DFT results

Crystal, Symmetry, System, Method, Volume per atom [Å³/atom], experimental value
orthorhombic TaMo3, Immm, -, r²SCAN, 16.1, -
orthorhombic MgGa2, Cmmm, -, r²SCAN, 18.1, MgGa2 (P63/mmc): volume = 19.01 Å³/atom (diffraction)
Rb3Mn2GeCl9, P-3m1, -, r2SCAN+U+rVV10, 26.4, -
tetragonal Cs4HfS4, I-42m, -, r2SCAN+rVV10, 37.8, -
orthorhombic Ag2CuO2, Immm, -, r²SCAN, 12.9, -
monoclinic Li2Ga2S2TeSe, C2, -, r2SCAN-L, 22.7, -
triclinic C28H15N5, P-1, pressure: 1 GPa, rVV10, 9.6, "C28H15N5 (P-1) at ambient pressure: volume = 10.91 Å³/atom (293 K, diffraction)"
monoclinic In3AsS3, Cm, +3% strain applied along the [001] axis, r²SCAN, 28.6, -
dolomite-type BaB2SnO6, -, -, MS1, 13.1, -
orthorhombic KAg2Br3, Pmmn, -, r2SCAN+rVV10, 28.0, -
Ga4Al3As3Sb4, R3m, -, r²SCAN, 26.5, -
NaYSSe, R3m, -, PBEsol, 23.5, -